CaAgBi2 in #129
functional: r²SCAN+rVV10
rigidity modulus: 18.0 GPa
E: 48.1 GPa
negative ratio of transverse to axial strain: 0.34
density: 8.80 g/cm^3
incompressibility K: 48.5 GPa
universal anisotropy: 0.35

RhZr2Te6 in P-3m1
functional: r²SCAN
rigidity modulus: 15 GPa
E: 38 GPa

Ti2TaN3 in #71
functional: r²SCAN
rigidity modulus: 186 GPa
E: 466 GPa

TaCo4Cu in #216
functional: r²SCAN
rigidity modulus: 61.8 GPa
E: 168 GPa
negative ratio of transverse to axial strain: 0.36
density: 11 g/cm^3
incompressibility K: 202 GPa
universal anisotropy: 0.34

Sc3AsTe2 in C2/m
functional: r²SCAN
rigidity modulus: 45 GPa
E: 111 GPa

LaTiSbO6 in #10
functional: r²SCAN
rigidity modulus: 47 GPa
E: 126 GPa

RhRuF6 in #148
functional: r²SCAN
rigidity modulus: 35.7 GPa
E: 89.4 GPa
negative ratio of transverse to axial strain: 0.25
density: 5.50 g/cm^3
incompressibility K: 58.6 GPa
universal anisotropy: 3.3

Ca6AgIn in #139
functional: r²SCAN
rigidity modulus: 14.3 GPa
E: 35.8 GPa
negative ratio of transverse to axial strain: 0.25
density: 2.76 g/cm^3
incompressibility K: 24.1 GPa
universal anisotropy: 0.89

Ba2AlSi in #38
functional: r²SCAN
rigidity modulus: 18.6 GPa
E: 45.9 GPa
negative ratio of transverse to axial strain: 0.23
density: 3.94 g/cm^3
incompressibility K: 28.1 GPa
universal anisotropy: 0.90

YPt2Cu3 in Imm2
functional: r²SCAN
rigidity modulus: 54.1 GPa
E: 144 GPa
negative ratio of transverse to axial strain: 0.33
density: 11.7 g/cm^3
incompressibility K: 141 GPa
universal anisotropy: 0.66

HoAl3(BO3)4 in R32
functional: r²SCAN
rigidity modulus: 92.6 GPa
E: 242 GPa
negative ratio of transverse to axial strain: 0.31
density: 4.46 g/cm^3
incompressibility K: 198 GPa
universal anisotropy: 0.82

C14H14ClN in P-1
functional: r²SCAN+rVV10
rigidity modulus: 5.4 GPa
E: 14.2 GPa
negative ratio of transverse to axial strain: 0.30
density: 1.43 g/cm^3
incompressibility K: 11.6 GPa
universal anisotropy: 3.1

HfNbFe3Al in #160
functional: r²SCAN
rigidity modulus: 95 GPa
E: 236 GPa

La4PNSe2 in #10
functional: r²SCAN+rVV10
rigidity modulus: 46.2 GPa
E: 117 GPa
negative ratio of transverse to axial strain: 0.27
density: 6.19 g/cm^3
incompressibility K: 85.0 GPa
universal anisotropy: 0.93

NbV2Rh in #40
functional: r²SCAN
rigidity modulus: 102 GPa
E: 266 GPa
negative ratio of transverse to axial strain: 0.30
density: 8.43 g/cm^3
incompressibility K: 223 GPa
universal anisotropy: 0.39

L21 Co2VAl
functional: r²SCAN
rigidity modulus: 122 GPa
E: 306 GPa
negative ratio of transverse to axial strain: 0.25
density: 6.95 g/cm^3
incompressibility K: 206 GPa
universal anisotropy: 0.40

La4RhAu in #124
functional: r²SCAN
rigidity modulus: 7.3 GPa
E: 20.8 GPa
negative ratio of transverse to axial strain: 0.43
density: 7.99 g/cm^3
incompressibility K: 48.5 GPa
universal anisotropy: 1.8

Y2NiPtAl4 in Amm2
functional: r²SCAN
rigidity modulus: 61.8 GPa
E: 154 GPa
negative ratio of transverse to axial strain: 0.24
density: 6.07 g/cm^3
incompressibility K: 98.1 GPa
universal anisotropy: 0.52

LaNbSi3 in #194
functional: r²SCAN
rigidity modulus: 80 GPa
E: 196 GPa

NbFe2B2 in #139
functional: r²SCAN
rigidity modulus: 150 GPa
E: 374 GPa
negative ratio of transverse to axial strain: 0.24
density: 7.47 g/cm^3
incompressibility K: 242 GPa
universal anisotropy: 1.4

thortveitite (Sc2Si2O7) in #12
functional: r²SCAN
rigidity modulus: 78.3 GPa
E: 204 GPa
negative ratio of transverse to axial strain: 0.30
density: 3.39 g/cm^3
incompressibility K: 171 GPa
universal anisotropy: 0.50
measured: Young's modulus = 229 GPa (beta (type C), ceramic, 300 K, nanoindentation), density = 3.3 g/cm³ (thortveitite)

Ba2In3Ge2 in #12
functional: r²SCAN
rigidity modulus: 17.2 GPa
E: 44.2 GPa
negative ratio of transverse to axial strain: 0.28
density: 6.12 g/cm^3
incompressibility K: 32.6 GPa
universal anisotropy: 1.1

TiV2O6 in #8
functional: r²SCAN+U
rigidity modulus: 79.2 GPa
E: 202 GPa
negative ratio of transverse to axial strain: 0.28
density: 4.15 g/cm^3
incompressibility K: 138 GPa
universal anisotropy: 0.83

LaIr2GaSn in #129
functional: r²SCAN
rigidity modulus: 29.6 GPa
E: 82.9 GPa
negative ratio of transverse to axial strain: 0.40
density: 11.5 g/cm^3
incompressibility K: 139 GPa
universal anisotropy: 0.11